Within HSE06 hybrid DFT, ZnPtMg2 (space group P6_3/mmc, no. 194) is found to have a lowest optical phonon at the zone centre (negative if imaginary) of 63.07 cm⁻¹.
Within HSE06 hybrid DFT, LuAcS3 (space group Cmcm, no. 63) is found to have a lowest optical phonon at the zone centre (negative if imaginary) of 52.75 cm⁻¹.
Li3Zn (space group Pm-3m, no. 221) (at the lattice parameters of ZnAg3) was studied in DFT-LDA, where its lowest optical phonon at the zone centre (negative if imaginary) equals 190.7 cm⁻¹.
ordered InSe0.5S0.5 (space group P2/m, no. 10) was studied in PET-MAD-S 1.6 (machine-learned potential) (remark: doubtful: it relaxed to a cell whose proportions differ from the given one's by over 8%), where its lowest optical phonon at the zone centre (negative if imaginary) equals 39.01 cm⁻¹.
Within r2SCAN meta-GGA, BeTe (space group P42/mnm) (+2% uniaxial strain along [110]) is found to have a lowest optical phonon at the zone centre (negative if imaginary) of 27.44 cm⁻¹, a mean electronic relative permittivity of 6.520 and a long-wavelength refractive index (mean over directions) of 2.554. In experiments on unstrained BeTe (F-43m), the electronic permittivity is 6.9 and the refractive index is 2.65 (at 589 nm).
Within PET-OMat-S (machine-learned potential), Cd2Zn2STe3 (space group Pm) (on the lattice of Hg2Zn2STe3) is found to have a lowest optical phonon at the zone centre (negative if imaginary) of 22.39 cm⁻¹.
CaCs2S2O8 (space group R-3m, no. 166) was studied in r2SCAN meta-GGA, where its lowest optical phonon at the zone centre (negative if imaginary) equals -54.01 cm⁻¹, its mean electronic relative permittivity equals 2.599, its long-wavelength refractive index (mean over directions) equals 1.612 and its birefringence (extraordinary less ordinary index) equals -0.006.
HgCN2 (space group P2_1/c, no. 14) (ε_biax = +3% in the (010) plane, all other strains zero) was studied in r2SCAN+rVV10, where its lowest optical phonon at the zone centre (negative if imaginary) equals 29.84 cm⁻¹.